r²SCAN+rVV10 run on monoclinic C₁₆H₁₃NO₅S₂Se (space group #4) finished: atomic volume = 10 Å³ per atom
r²SCAN+rVV10 run on perovskite LaLuO₃ finished: atomic volume = 14 Å³ per atom
r²SCAN run on orthorhombic KAl(BH₄)₄ (space group #70) finished: atomic volume = 10 Å³ per atom
r²SCAN run on PrIrSb (space group Pnma) finished: atomic volume = 23 Å³ per atom
PET-OMat-S (machine-learned potential) run on InGa3AlN5 (space group Imm2) finished: atomic volume = 12 Å³ per atom
r²SCAN run on Sr5Pt2Sn (space group I4/mcm) finished: atomic volume = 33 Å³ per atom
r²SCAN run on orthorhombic Sr-Ni-Ga compound Sr₃Ni₃Ga₈ (space group #71) finished: atomic volume = 19 Å³ per atom
rSCAN run on cubic Cr-Au compound CrAu₃ (space group #221) finished: atomic volume = 17 Å³ per atom
DFT-LDA run on triclinic C₁₆H₂₂Br₆F₂As₂Sn (space group #2) finished: atomic volume = 12 Å³ per atom
r²SCAN+rVV10 run on tetragonal copper mercury gallium telluride (CuHg₂GaTe₄) (space group #111) finished: atomic volume = 31 Å³ per atom
GGA-PBEsol run on trigonal Co-Ni-Fe compound CoNi₃Fe₂ (space group #156) finished: atomic volume = 11 Å³ per atom
HSE12s run on orthorhombic Sc-Zr-Ru-Cu compound ScZrRuCu (space group #44) finished: atomic volume = 17 Å³ per atom
r²SCAN run on monoclinic Mg-Ag-Zn compound Mg₂AgZn₆ (space group #12) finished: atomic volume = 16 Å³ per atom
r²SCAN run on orthorhombic Mg₂CdSe₂Te (space group #36), uniaxial [100] strain of -1% finished: atomic volume = 29 Å³ per atom
r²SCAN run on tetragonal calcium vanadium oxide (Ca₄V₃O₁₀) (space group #139) finished: atomic volume = 11 Å³ per atom
r²SCAN run on tetragonal Tl₂Pb₄La₄Ti₅O₂₁ (space group #83) finished: atomic volume = 15 Å³ per atom
HISS run on orthorhombic Ba₂Cd₂Au₄ZnCu (space group #21) finished: atomic volume = 25 Å³ per atom
OFR2 run on hexagonal Ca-Zn-Sn compound CaZnSn (space group #186), at p = 1 GPa finished: atomic volume = 22 Å³ per atom; vs lab value: CaZnSn (P63mc) at ambient pressure: volume = 23.86 Å³/atom (diffraction)
HISS run on hexagonal La-Pt compound LaPt (space group #194) finished: atomic volume = 27 Å³ per atom
GGA-PBEsol run on tetragonal Ru-Ni-Al compound Ru₄NiAl₅ (space group #123) finished: atomic volume = 13 Å³ per atom
r²SCAN+rVV10 run on monoclinic rubidium gadolinium iodide (Rb₃GdI₆) (space group #5) finished: atomic volume = 51 Å³ per atom
r²SCAN run on orthorhombic Zr-Ag-Al compound ZrAgAl (space group #74) finished: atomic volume = 18 Å³ per atom
GGA-PBEsol run on triclinic Ba-In compound BaIn (space group #2) finished: atomic volume = 36 Å³ per atom
r²SCAN+rVV10 run on rhombohedral bismuth tin selenide (Bi₂SnSe₄) (space group #166) finished: atomic volume = 28 Å³ per atom